1. SrAu2GeS4 [I222, no. 23]: r2SCAN+rVV10 computed least direct gap 1.27 eV
2. Be6B2Se9 [P31m, no. 157]: r²SCAN computed least direct gap 2.72 eV
3. Tl2ZnTe2 (thallium zinc telluride) [Ibam, no. 72]: HSE computed band gap 0.87 eV
4. InTe (indium telluride) [C2/m, no. 12]: r2SCAN+rVV10 volume 35.2 Å³ per atom; vs measured: InTe (Fm-3m): volume = 29.22 Å³/atom (diffraction)
5. KBiMn2O6 (potassium bismuth manganese oxide) [Ima2, no. 46]: GGA-PBE largest atomic moment 2.09 μB, magnetisation 0.00 T, size of the spin polarisation at Fermi level 0.0 %, lead of parallel spins over the best other order -24 meV per magnetic atom
6. hexagonal WC [P-6m2], +2.25% biaxial strain in the (10-10) plane: GGA-PBE density of states within about 0.2 eV of the Fermi level 0.133 states/eV per atom, Drude plasma energy (mean over directions) 2.949 eV, resistivity times mean free path, ρλ (mean over directions) 31.70 10⁻¹⁶ Ω m², energy relative to the unstrained cell 27.64 meV/atom, mean in-plane stress, positive in tension 18.14 GPa
7. δ-AlO(OH) [Pmn2_1, no. 31]: r2SCAN+D4 magnetic moment 0.00 μB per atom
8. TeAtI [Fmm2, no. 42]: r2SCAN+rVV10 magnetic moment 0.00 μB per atom